Hg2GeSe4 (I-4): theory against experiment

Volume. Calculations give 30.89 Å³/atom with RPBE, 25.44 Å³/atom with HSE06+D3, 26.02 Å³/atom with HSEsol, 26.1 Å³/atom with PBEsol, 26.4 Å³/atom with r2SCAN+rVV10, 27.06 Å³/atom with r2SCANh, 25.97 Å³/atom with PET-OMAD-S (machine-learned potential), 26.42 Å³/atom with CHGNet 0.3.0+D3(BJ) (machine-learned potential), 25.08 Å³/atom with LDA and 27.2 Å³/atom with r2SCAN. Measurements give 25.87 Å³/atom (150 K, diffraction) and 25.93 Å³/atom (diffraction).

Density. Calculations give 7.2 g/cm³ with HSEsol, 6.89 g/cm³ with r2SCAN, 7.47 g/cm³ with LDA, 6.92 g/cm³ with r2SCANh, 7.09 g/cm³ with r2SCAN+rVV10 and 7.36 g/cm³ with HSE06+D3. In the lab it is 7.231 g/cm³ (low-temperature tetragonal, calculated from lattice parameters, X-ray), 7.223 g/cm³ (low-temperature tetragonal, 298 K, calculated from lattice parameters, X-ray), 7.241 g/cm³ (low-temperature tetragonal, 150 K, calculated from lattice parameters, X-ray) and 7.179 g/cm³ (tetragonal, low-temperature modification, calculated from X-ray cell).

Lattice constant c. Calculations give 11.48 Å with r2SCAN and 11.09 Å with LDA. Measurements give 11.249 Å (low-temperature tetragonal, 150 K), 11.258 Å (low-temperature tetragonal, 298 K) and 11.25 Å (low-temperature tetragonal).

Lattice constant a. Calculations give 5.76 Å with r2SCAN and 5.626 Å with LDA. Experiment gives 5.679 Å (low-temperature tetragonal, 298 K), 5.678 Å (low-temperature tetragonal), 5.674 Å (150 K, diffraction) and 5.691 Å (tetragonal, low-temperature modification).

Band gap. Calculations give 1.11 eV with HSE06 with spin-orbit coupling, 0.28 eV with LDA, 0.80 eV with r2SCAN, 1.24 eV with HSE06, 1.23 eV with G0W0 with spin-orbit coupling, 1.31 eV with DD-RSH-CAM with spin-orbit coupling, 0.32 eV with PBEsol, 1.29 eV with HSE06+D3, 1.17 eV with HSE06@PBE, 1.02 eV with LAK, 1.35 eV with GW (G0W0@r2SCAN), 0.77 eV with r2SCAN+rVV10, 1.32 eV with r2SCANh and 1.18 eV with mBJ. Measurements give 1.17 eV (low-temperature tetragonal).